Formula & Space group & System & Method & Result & measured \\
\hline
Ba11BiCu6W6O36 & P1 & element: Bi & a learned potential, harmonic, at constant volume, without any electrons' part, on a structure that the potential relaxed and DFT didn't & harmonic vibrational heat capacity at T = 298 K using a machine-learning force field (MLFF) 1212 J/(mol K) & - \\
ZrCrAl & Amm2 & - & r2SCAN meta-GGA & hull distance 84 meV atom⁻¹; cohesive energy 4.53 eV/atom; total DOS at the Fermi energy 0.59 per eV per atom; band value of the electronic specific heat coefficient 4.20 mJ/(mol K²); density 5.37 g/cm³ & - \\
orthorhombic CrNi$_{3}$ & Pmmn & - & PBEsol+DMFT & electronic specific-heat coefficient γ 23.648 mJ/(mol K²) & - \\
tetragonal CuMoTi$_{2}$ & P4/mmm & - & r2SCAN meta-GGA & hull distance 8 meV atom⁻¹; cohesive energy 4.85 eV/atom; total DOS at the Fermi energy 0.91 per eV per atom; band value of the electronic specific heat coefficient 8.64 mJ/(mol K²); density 7.03 g/cm³ & - \\
monoclinic Ga$_{3}$Pd$_{9}$Sr & C2/m & - & r2SCAN meta-GGA & hull distance 49 meV atom⁻¹; cohesive energy 4.20 eV/atom; total DOS at the Fermi energy 0.38 per eV per atom; band value of the electronic specific heat coefficient 11.8 mJ/(mol K²); density 9.88 g/cm³ & - \\
NbSe2 & C2/m & - & PBEsol+DMFT & electronic specific-heat coefficient γ 4.809 mJ/(mol K²) & NbSe2 (P63/mmc): Sommerfeld coefficient = 19.08 mJ/(mol K²) (from 0.6 to 10 K, by relaxation calorimetry, on a single crystal) \\
AuSnBi & F-43m & - & DFT (PBEsol) & lowest optical phonon frequency at Γ (imaginary shown as negative) 88.37 cm^-1; average linear CTE at 300 K 15.50 ×10⁻⁶ K⁻¹; Grüneisen constant γ at 300 K 2.252; heat capacity C$_{p}$ at 300 K 76.98 J/(mol K); absolute entropy at 298.15 K 155.58 J/(mol K) & - \\
FeCu2Al4 & R-3m & (10-11) surface, 10.5 Å film & PBEsol+DMFT & electronic specific-heat coefficient γ 8.981 mJ/(mol K²) & - \\